Simulation summary

r2SCAN+rVV10 predicts that antimonyl chloride in P21/m, no. 11 has a mean atomic volume of 22 Å³/atom. Measurements on SbOCl (P21/c) find a volume of 22.66 Å³/atom (diffraction).
r2SCAN+rVV10 gives ThRh3B in Pm-3m, no. 221 a mean atomic volume of 15 Å³/atom.
MACE-MPA-0 (machine-learned potential) predicts that ordered Sc0.5In0.5N in R-3m, no. 166 (biaxially strained by +1.2% in the (10-10) plane) has a mean atomic volume of 12 Å³/atom.
Vashishta (force field) predicts that low quartz (silicon dioxide) (pressurized to 4 GPa) has a mean atomic volume of 12 Å³/atom. Experiment gives SiO2 (P3221) at ambient pressure a volume of 12.55 Å³/atom (diffraction).
DFT-r2SCAN predicts that ThAu3 in P63/mmc, no. 194 has a mean atomic volume of 22 Å³/atom.
DFT-r2SCAN gives Th3PaO8 in Pm-3m, no. 221 a mean atomic volume of 14 Å³/atom.
DFT-r2SCAN gives K7Ba4Bi5 in I-4, no. 82 a mean atomic volume of 47 Å³/atom.
PET-MAD-S 1.6 (machine-learned potential) gives LaLiSi3 in I4mm, no. 107 a mean atomic volume of 18 Å³/atom.
DFT-PBE gives γ-Cu3Sn a mean atomic volume of 15 Å³/atom. In experiments on Cu3Sn (Cmcm), the volume is 14.27 Å³/atom (293 K, diffraction).
DFT-r2SCAN gives Fe3GaN in R-3m, no. 166 a mean atomic volume of 11 Å³/atom.
r2SCAN+U gives Cr2O3F3 in R3, no. 146 a mean atomic volume of 11 Å³/atom.
DFT-r2SCAN gives Tl3BiAs2 in P3m1 a mean atomic volume of 29 Å³/atom.
DFT-PBE gives Mg2MoO5 in C2/c, no. 15 a mean atomic volume of 18 Å³/atom.
DFT-r2SCAN predicts that Cs2HgPt2Se4 in Fmmm, no. 69 has a mean atomic volume of 32 Å³/atom.
AM05 predicts that LiZnP in F-43m has a mean atomic volume of 15 Å³/atom. In the lab, it shows a volume of 16.08 Å³/atom (diffraction).
r2SCAN+rVV10 gives ZrGeTe3Se in Pmn21, no. 31 a mean atomic volume of 31 Å³/atom.
PBEsol+D3(BJ) gives wurtzite InN in P63mc a mean atomic volume of 16 Å³/atom. Experiment gives it a volume of 15.39 Å³/atom (diffraction).
DFT-r2SCAN gives FeBeB in Pnma, no. 62 (non-spin-polarized) a mean atomic volume of 7 Å³/atom.
r2SCAN+U gives AgMn3O6 in C2/m, no. 12 a mean atomic volume of 12 Å³/atom.
r2SCANh gives CdAlPS in Pmm2 a mean atomic volume of 23 Å³/atom.
r2SCAN+D4 predicts that Hg3MoO6 in R3m, no. 160 has a mean atomic volume of 16 Å³/atom.
DFT-PBEsol predicts that Nb2Zr2CN in P4mm has a mean atomic volume of 15 Å³/atom.
DFT-r2SCAN gives Sc2Ge2O7 in I-42d a mean atomic volume of 10 Å³/atom.
DFT-r2SCAN gives NaMgBO3 in C2/c, no. 15 a mean atomic volume of 10 Å³/atom. When it is measured, the volume is 10.02 Å³/atom (295 K, diffraction).